Formation energy: calculated and measured

Na2C2 (I41/acd). In the lab it is 17.16 kJ/mol, or 0.04446 eV/atom (formation enthalpy, 298 K). Calculations give 0.114 eV/atom with r2SCAN, 0.293 eV/atom with PBEsol, 0.154 eV/atom with PET-OMat-S (machine-learned potential), 0.362 eV/atom with LDA, 0.157 eV/atom with PBE and 0.294 eV/atom with PET-OMAD-S (machine-learned potential).

WOBr4 (I4). Measurements give -548 kJ/mol, or -0.947 eV/atom (formation enthalpy, tetragonal), -130.1 kcal/mol, or -0.9403 eV/atom (formation enthalpy, 298 K) and -551.5 kJ/mol, or -0.9527 eV/atom (formation enthalpy, single crystal). Calculations give -1.005 eV/atom with r²SCAN+D4, -1.011 eV/atom with r2SCAN, -1.21 eV/atom with optPBE-vdW, -0.997 eV/atom with RPA@r²SCAN, -0.996 eV/atom with r²SCAN+rVV10 and -1.159 eV/atom with rev-vdW-DF2.

U3As4 (I-43d). In the lab it is -720 kJ/mol, or -1.066 eV/atom (formation enthalpy, 298 K) and -720 kJ/mol, or -1.07 eV/atom (formation enthalpy, 298.15 K). Calculations give -0.674 eV/atom with PBEsol, -0.749 eV/atom with PET-OMat-S (machine-learned potential) and -1.096 eV/atom with r2SCAN.

V2Ga5 (P4/mbm). Experiment gives -116 kJ/mol, or -0.172 eV/atom (formation enthalpy, powder, 298 K, direct synthesis calorimetry). Calculations give -0.317 eV/atom with r²SCAN+rVV10, -0.305 eV/atom with r2SCAN, -0.321 eV/atom with revTPSS and -0.225 eV/atom with PBE.

PBr5 (Pbcm). Experiment gives -269.9 kJ/mol, or -0.4662 eV/atom (formation enthalpy, 298.15 K), -64.5 kcal/mol, or -0.466 eV/atom (formation enthalpy, relative to white phosphorus) and -276 kJ/mol, or -0.477 eV/atom (formation enthalpy, 298 K, relative to white phosphorus). Calculations give -0.55 eV/atom with MACE-MPA-0 (machine-learned potential), -0.33 eV/atom with HSE06+D3, -0.347 eV/atom with r²SCAN+rVV10 and -0.517 eV/atom with PBEsol.

normal spinel Mg2TiO4 (Fd-3m). Experiment gives -2164 kJ/mol, or -3.2041 eV/atom (formation enthalpy, 298 K) and -2163.3 kJ/mol, or -3.203 eV/atom (formation enthalpy, 298 K). Calculations give -3.029 eV/atom with PBE0, -3.186 eV/atom with r²SCAN+U+rVV10, -3.295 eV/atom with SCAN+rVV10, -3.251 eV/atom with LDA, -2.955 eV/atom with PBEsol, -3.164 eV/atom with r2SCAN, -3.011 eV/atom with HSE06 and -3.187 eV/atom with r²SCAN+U.

1T-PdTe2. In the lab it is -75.75 kJ/mol, or -0.2617 eV/atom (formation enthalpy, 298.15 K, solution calorimetry). Calculations give -0.231 eV/atom with LAK, -0.391 eV/atom with HSE06, -0.344 eV/atom with r²SCAN+rVV10, corrected for spin-orbit coupling, -0.347 eV/atom with r²SCANh, -0.317 eV/atom with revTPSS, -0.328 eV/atom with PBE, -0.374 eV/atom with SevenNet-0 (machine-learned potential) and -0.334 eV/atom with r2SCAN.

15R-SiC (R3m). In the lab it is -65.6 kJ/mol, or -0.34 eV/atom (formation enthalpy, 15R, 298 K). Calculations give -0.274 eV/atom with PBEsol, -0.363 eV/atom with PET-MAD-S 1.6+D3(BJ) (machine-learned potential), -0.272 eV/atom with PBE, -0.272 eV/atom with PET-OMAD-S (machine-learned potential), -0.299 eV/atom with r2SCAN, -0.273 eV/atom with RPBE, -0.281 eV/atom with LDA and -0.328 eV/atom with SevenNet-0+D3(BJ) (machine-learned potential).

Magnéli phase Ti6O11 (P-1). In the lab it is -5248.1 kJ/mol, or -3.1996 eV/atom (formation enthalpy, 298 K). Calculations give -3.292 eV/atom with r2SCAN, -3.003 eV/atom with SevenNet-l3i5 (machine-learned potential) and -3.26 eV/atom with r²SCAN+U.

tetragonal BaO2 (I4/mmm). In the lab it is -634.3 kJ/mol, or -2.191 eV/atom (formation enthalpy, single crystal, 298 K) and -629.7 kJ/mol, or -2.175 eV/atom (formation enthalpy, 298 K). Calculations give -1.964 eV/atom with PBEsol, -1.938 eV/atom with PBE0, -2.087 eV/atom with r2SCAN, -2.016 eV/atom with SevenNet-0+D3(BJ) (machine-learned potential), -2.255 eV/atom with LDA, -1.883 eV/atom with PBE, -1.912 eV/atom with HSE06 and -2.013 eV/atom with BEEF-vdW.

Co2VGa (Fm-3m). Measurements give -113 kJ/mol, or -0.294 eV per atom (formation enthalpy, at 298 K, by direct synthesis calorimetry) and -113.6 kJ/mol, or -0.2943 eV/atom (formation enthalpy, powder, 298 K, high-temperature direct synthesis calorimetry). Calculations give -0.346 eV/atom with HSE06+D3, -0.351 eV/atom with LDA, -0.305 eV/atom with PBE, -0.331 eV/atom with PET-OMATPES (a learned potential that was trained on r²SCAN), at its own relaxed structure and not DFT's, -0.384 eV/atom with revTPSS, -0.337 eV/atom with PBEsol, -0.318 eV/atom with r2SCAN and -0.301 eV/atom with HSE06.

monoclinic TiBr4. Experiment gives -618 kJ/mol, or -1.28 eV/atom (formation enthalpy, SnBr4 type). Calculations give -1.333 eV/atom with r²SCAN+rVV10.